Computed values

ZnSiAsP in No. 24 by Boltzmann equation in r²SCAN -> coherence fraction κC/(κP + κC) at 300 K from r2SCAN BTE calculations 0.41 %, lattice thermal conductivity anisotropy ratio κ_max/κ_min at 300 K (BTE, r2SCAN) 1.08, lowest directional κL at 300 K (r2SCAN) 19.06 W/mK, average phonon broadening relative to mode frequency at 300 K from the BTE with the r2SCAN functional 0.71 %, orientation-averaged phonon thermal conductivity at 300 K from r²SCAN Boltzmann transport calculations 19.93 W/mK
SrTa4O11 in No. 182 by Boltzmann equation in r²SCAN -> coherence fraction κC/(κP + κC) at 300 K from r2SCAN BTE calculations 27.94 %, lattice thermal conductivity anisotropy ratio κ_max/κ_min at 300 K (BTE, r2SCAN) 1.87, smallest principal value of the lattice thermal conductivity tensor at 300 K from the Boltzmann transport equation with r²SCAN 1.83 W/mK, average phonon broadening relative to mode frequency at 300 K from the BTE with the r2SCAN functional 4.48 %, lattice thermal conductivity (κxx + κyy + κzz)/3 at 300 K in r2SCAN 2.36 W/mK
Bi2ScS4Cl in No. 12 by Boltzmann equation in r²SCAN+rVV10 -> coherence fraction κC/(κP + κC) at 300 K from r2SCAN BTE calculations 11.82 %, average phonon broadening relative to mode frequency at 300 K from the BTE with the r2SCAN functional 3.45 %, orientation-averaged phonon thermal conductivity at 300 K from r²SCAN Boltzmann transport calculations 1.68 W/mK
Li3Be3As2P in No. 129 by Boltzmann equation in r²SCAN -> coherence fraction κC/(κP + κC) at 300 K from r2SCAN BTE calculations 5.41 %, κph anisotropy (most conductive over least conductive direction) at T = 300 K in r2SCAN 3.2, lowest directional κL at 300 K (r2SCAN) 2.65 W/mK, mode-averaged phonon linewidth normalized by frequency at 300 K with the r2SCAN meta-GGA 2.7 %, orientation-averaged phonon thermal conductivity at 300 K from r²SCAN Boltzmann transport calculations 6.59 W/mK
Ba3(AsO4)2 in No. 166 by Boltzmann equation in r²SCAN -> coherence fraction κC/(κP + κC) at 300 K from r2SCAN BTE calculations 19.00 %, lattice thermal conductivity anisotropy ratio κ_max/κ_min at 300 K (BTE, r2SCAN) 1.23, smallest principal value of the lattice thermal conductivity tensor at 300 K from the Boltzmann transport equation with r²SCAN 1.34 W/mK, average phonon broadening relative to mode frequency at 300 K from the BTE with the r2SCAN functional 4.20 %, orientation-averaged phonon thermal conductivity at 300 K from r²SCAN Boltzmann transport calculations 1.44 W/mK
Ga4Se3S in P63mc by Boltzmann equation in r²SCAN+rVV10 -> coherence fraction κC/(κP + κC) at 300 K from r2SCAN BTE calculations 0.26 %, lattice thermal conductivity anisotropy ratio κ_max/κ_min at 300 K (BTE, r2SCAN) 26.83, smallest principal value of the lattice thermal conductivity tensor at 300 K from the Boltzmann transport equation with r²SCAN 0.94 W/mK, average phonon broadening relative to mode frequency at 300 K from the BTE with the r2SCAN functional 0.68 %, orientation-averaged phonon thermal conductivity at 300 K from r²SCAN Boltzmann transport calculations 17.11 W/mK
Zn2AsI in I-42d by Boltzmann equation in r²SCAN -> coherence fraction κC/(κP + κC) at 300 K from r2SCAN BTE calculations 20.45 %, lattice thermal conductivity anisotropy ratio κ_max/κ_min at 300 K (BTE, r2SCAN) 1.18, smallest principal value of the lattice thermal conductivity tensor at 300 K from the Boltzmann transport equation with r²SCAN 0.82 W/mK, average phonon broadening relative to mode frequency at 300 K from the BTE with the r2SCAN functional 5.74 %, lattice thermal conductivity (κxx + κyy + κzz)/3 at 300 K in r2SCAN 0.873 W/mK
AgV2O6 in No. 2 by Boltzmann equation in r²SCAN -> coherence fraction κC/(κP + κC) at 300 K from r2SCAN BTE calculations 6.44 %, mode-averaged phonon linewidth normalized by frequency at 300 K with the r2SCAN meta-GGA 2.3 %
Y3AlS6 in No. 58 by Boltzmann equation in r²SCAN -> coherence fraction κC/(κP + κC) at 300 K from r2SCAN BTE calculations 44.38 %, lattice thermal conductivity anisotropy ratio κ_max/κ_min at 300 K (BTE, r2SCAN) 2.50, lowest directional κL at 300 K (r2SCAN) 0.69 W/mK, average phonon broadening relative to mode frequency at 300 K from the BTE with the r2SCAN functional 7.81 %, orientation-averaged phonon thermal conductivity at 300 K from r²SCAN Boltzmann transport calculations 1.05 W/mK
BaCa2O3 in No. 164 by Boltzmann equation in r²SCAN -> coherence fraction κC/(κP + κC) at 300 K from r2SCAN BTE calculations 7.39 %, κph anisotropy (most conductive over least conductive direction) at T = 300 K in r2SCAN 1.32, lowest directional κL at 300 K (r2SCAN) 3.29 W/mK, mode-averaged phonon linewidth normalized by frequency at 300 K with the r2SCAN meta-GGA 3.5 %, orientation-averaged phonon thermal conductivity at 300 K from r²SCAN Boltzmann transport calculations 3.98 W/mK
KGaSb4 in No. 62 by Boltzmann equation in r²SCAN+rVV10 -> coherence fraction κC/(κP + κC) at 300 K from r2SCAN BTE calculations 4.58 %, lattice thermal conductivity anisotropy ratio κ_max/κ_min at 300 K (BTE, r2SCAN) 4.58, smallest principal value of the lattice thermal conductivity tensor at 300 K from the Boltzmann transport equation with r²SCAN 0.73 W/mK, average phonon broadening relative to mode frequency at 300 K from the BTE with the r2SCAN functional 1.47 %, r²SCAN+rVV10 κl,avg at T = 300 K 1.6 W/mK
MnMoN2 in No. 57 by Boltzmann equation in r²SCAN -> coherence fraction κC/(κP + κC) at 300 K from r2SCAN BTE calculations 1.65 %, average phonon broadening relative to mode frequency at 300 K from the BTE with the r2SCAN functional 0.76 %
CaGe4O9 in C2 by Boltzmann equation in r²SCAN -> coherence fraction κC/(κP + κC) at 300 K from r2SCAN BTE calculations 8.63 %, lattice thermal conductivity anisotropy ratio κ_max/κ_min at 300 K (BTE, r2SCAN) 2.47, smallest principal value of the lattice thermal conductivity tensor at 300 K from the Boltzmann transport equation with r²SCAN 3.13 W/mK, average phonon broadening relative to mode frequency at 300 K from the BTE with the r2SCAN functional 1.92 %, lattice thermal conductivity (κxx + κyy + κzz)/3 at 300 K in r2SCAN 4.75 W/mK
Li2CaGeO4 in No. 121 by Boltzmann equation in r²SCAN -> coherence fraction κC/(κP + κC) at 300 K from r2SCAN BTE calculations 4.52 %, lattice thermal conductivity anisotropy ratio κ_max/κ_min at 300 K (BTE, r2SCAN) 1.55, lowest directional κL at 300 K (r2SCAN) 5.67 W/mK, average phonon broadening relative to mode frequency at 300 K from the BTE with the r2SCAN functional 1.87 %, orientation-averaged phonon thermal conductivity at 300 K from r²SCAN Boltzmann transport calculations 7.74 W/mK
HgGa4As4S in No. 160 by Boltzmann equation in r²SCAN+rVV10 -> coherence fraction κC/(κP + κC) at 300 K from r2SCAN BTE calculations 1.95 %, lattice thermal conductivity anisotropy ratio κ_max/κ_min at 300 K (BTE, r2SCAN) 4.18, smallest principal value of the lattice thermal conductivity tensor at 300 K from the Boltzmann transport equation with r²SCAN 1.88 W/mK, average phonon broadening relative to mode frequency at 300 K from the BTE with the r2SCAN functional 1.50 %, orientation-averaged phonon thermal conductivity at 300 K from r²SCAN Boltzmann transport calculations 5.88 W/mK, direction-averaged lattice thermal conductivity κL for 20 nm grains at 300 K from dispersion-corrected r2SCAN 2.694 W/mK
chalcopyrite ZnSiAs2 by Boltzmann equation in r²SCAN -> coherence fraction κC/(κP + κC) at 300 K from r2SCAN BTE calculations 0.72 %, lattice thermal conductivity anisotropy ratio κ_max/κ_min at 300 K (BTE, r2SCAN) 1.08, smallest principal value of the lattice thermal conductivity tensor at 300 K from the Boltzmann transport equation with r²SCAN 20.96 W/mK, average phonon broadening relative to mode frequency at 300 K from the BTE with the r2SCAN functional 0.46 %, orientation-averaged phonon thermal conductivity at 300 K from r²SCAN Boltzmann transport calculations 22.06 W/mK, r²SCAN κl,avg at T = 300 K and grain size d = 50 nm 5.8 W/mK; vs experiment: thermal conductivity = 14 W/(m K) (300 K)